We ran r²SCAN+rVV10 on K2RbOI (P4/mmm, No. 123) and found that its V/N is 30.6 Å³/atom.
We ran LDA on rock-salt baria (Fm-3m, No. 225) and found that its V/N is 20.1 Å³/atom.
We ran r2SCAN on Ra2EuMoO6 (Fm-3m) and found that its V/N is 15.9 Å³/atom.
When the copper antimonide Cu3Sb2 (P-3, No. 147) is calculated with r²SCAN+rVV10, the V/N is 18.6 Å³/atom.
We ran HSE06+D3 on Se2Te (C2) (remark: doubtful: it relaxed to a cell whose proportions differ from the given one's by over 8%) and found that its V/N is 30.7 Å³/atom.
We ran revPBE+D3 on monoclinic lanthanum dititanate and found that its V/N is 12.7 Å³/atom. Measurements on La2Ti2O7 (P21) find a volume of 12.65 Å³/atom (diffraction).
When Zr3Ta6PbSnC7 (P3m1) is calculated with r2SCAN, the V/N is 14.1 Å³/atom.
When intermetallic Y2Rh (I4/mmm, No. 139) is calculated with r2SCAN, the V/N is 25.4 Å³/atom.
When caesium nitrate (CsNO3) (R3m, No. 160) is calculated with r²SCAN+rVV10, the V/N is 17.8 Å³/atom. Experimentally, CsNO3 (P31) has a volume of 18.00 Å³/atom (diffraction).
When intermetallic Fe5Ga (P-3m1, No. 164) is calculated with PBEsol, the V/N is 11.5 Å³/atom.
We ran PBE0 on Na4AlHfSi2O12P (Cc, No. 9) and found that its V/N is 12.2 Å³/atom.
When ordered Hf0.5Ti1.5TaN3 (P-6m2, No. 187) is calculated with optB86b-vdW, the V/N is 10.2 Å³/atom.
We ran r2SCAN on Ce2C2Cl (C2/c, No. 15) and found that its V/N is 19.7 Å³/atom.
We ran r²SCAN+rVV10 on NaYCl4 (P-1) and found that its V/N is 24.4 Å³/atom.
We ran r2SCAN on intermetallic La2Pt3ZnSn4 (P-4m2, No. 115) (-1.5% (001) biaxial strain) and found that its V/N is 22.6 Å³/atom.
When intermetallic Pt6Cu8SnPb (P-1, No. 2) is calculated with PBEsol, the V/N is 14.1 Å³/atom.
We ran optB86b-vdW on ordered GeSe0.5S0.5 (P21/m, No. 11) and found that its V/N is 22.0 Å³/atom.
When the scandium hafnium nitride Sc3HfN4 (I4/mmm, No. 139) is calculated with r2SCAN, the V/N is 11.4 Å³/atom.
When MnCd2In4Pb2 (C2/m) is calculated with r2SCAN, the V/N is 25.5 Å³/atom.
When the lithium scandium tin oxide LiScSn2O6 (R3, No. 146) (uniaxial strain ∥ [0001]: +2.4%) is calculated with LDA, the V/N is 11.5 Å³/atom.
We ran r2SCAN on intermetallic HfPtZn2 (F-43m, No. 216) and found that its V/N is 15.9 Å³/atom.
When Na2NiSe2O6 (P-3, No. 147) is calculated with r²SCAN+U, the V/N is 13.4 Å³/atom.
We ran PBEsol on Mn5Cu (Cmmm) and found that its V/N is 10.8 Å³/atom.
When DyIrSi3 (I4mm) is calculated with SevenNet-0 (machine-learned potential), the V/N is 17.3 Å³/atom.
We ran r2SCAN on NiAs-type SnPt (+1.5% (11-20) biaxial strain) and found that its V/N is 20.6 Å³/atom. When unstrained SnPt (P63/mmc) is measured, the volume is 19.81 Å³/atom (diffraction).
We ran MACE-MPA-0 (machine-learned potential) on distrontium stannate (Sr2SnO4) (Cmce, No. 64) and found that its V/N is 15.3 Å³/atom.
We ran r2SCAN on Ge2BiAsTe5 (Cm, No. 8) and found that its V/N is 31.9 Å³/atom.
We ran HSE06 on Mo8FeW (P-1) (remark: not the ground state) and found that its V/N is 15.2 Å³/atom.
When Ni6CuAl (P4/mmm) is calculated with r2SCAN, the V/N is 10.8 Å³/atom.
When the magnesium iron germanide MgFeGe (P4/nmm, No. 129) is calculated with revTPSS, the V/N is 15.5 Å³/atom.
We ran r²SCAN+D3 on orthorhombic zinc germanium dinitride (Pna21, No. 33) and found that its V/N is 11.2 Å³/atom. Experiment gives ZnGeN2 (Pna21) a volume of 11.40 Å³/atom (diffraction).
We ran r2SCAN on WNi3 (I4/mmm) and found that its V/N is 11.6 Å³/atom.